Sc2MoC2N (P6_3/mmc, no. 194) / r2SCAN / volume 11.2 Å³ per atom
potassium neodymium tungstate (KNdW2O8) (C2/m, no. 12), 300 K / r2SCAN / phonon frequency at which cumulative κ_lat reaches 50% of the total 48 cm⁻¹ / phonon frequency at which cumulative κ_lat reaches 90% of the total 148 cm⁻¹
Ba2Au3Sn (Pmm2, no. 25) / r2SCAN / mean atoms-in-molecules (AIM) charge on Ba 1.34 e / mean atoms-in-molecules (AIM) charge on Au -0.83 e / mean atoms-in-molecules (AIM) charge on Sn -0.20 e
KBaVO4 (Pnma, no. 62) / r2SCAN (remark: elastically unstable) / single-crystal elastic constant C44 -1.4 GPa / single-crystal elastic constant C55 31.7 GPa / single-crystal elastic constant C66 25.2 GPa
LaIrSn (P-62m, no. 189) / r2SCAN / DOS at the Fermi level (SOC included) 0.61 per eV per atom
tin on top of CdZnTe2(001) / r²SCAN with HSE06 band edges (remark: this method failed a lab check: a barrier's change between two contacts on one III–V crystal; this method failed a lab check: a barrier's change between two nitrides or other such compounds on Si or Ge) / n-SBH 0.627 eV / p-SBH 0.850 eV
Y2VPt3Ge4 (P-4m2, no. 115) / r2SCAN / dNN(Pt–Ge) 2.45 Å / dNN(V–Ge) 2.54 Å / dNN(Y–Ge) 3.17 Å
Mg2CdZn2Se5 (R3m, no. 160), +1% isotropic strain within the (0001) plane / r2SCAN / minimum optical phonon frequency ω_min at the Γ point (imaginary modes negative) 32.16 cm⁻¹ / average electronic part of the relative permittivity 5.506 / n∞ (orientational average) 2.346
chalcopyrite silver aluminium sulfide / MS0 / volume 21.3 Å³ per atom [lab value: volume 20.80 Å³/atom (diffraction)]
ScNi3H(10-10) surface (P6_3/mmc, no. 194), nonmagnetic calculation / r2SCAN / E_vac − EF 3.61 eV
ZrV4Mn5 (P4/mmm, no. 123) / r2SCAN / dNN(V–Mn) 2.54 Å / dNN(Zr–Mn) 2.96 Å
Fe3Pt12Zn (P4/mmm, no. 123) / r2SCAN / mean atoms-in-molecules (AIM) charge on Fe 1.05 e / mean atoms-in-molecules (AIM) charge on Pt -0.33 e / mean atoms-in-molecules (AIM) charge on Zn 0.79 e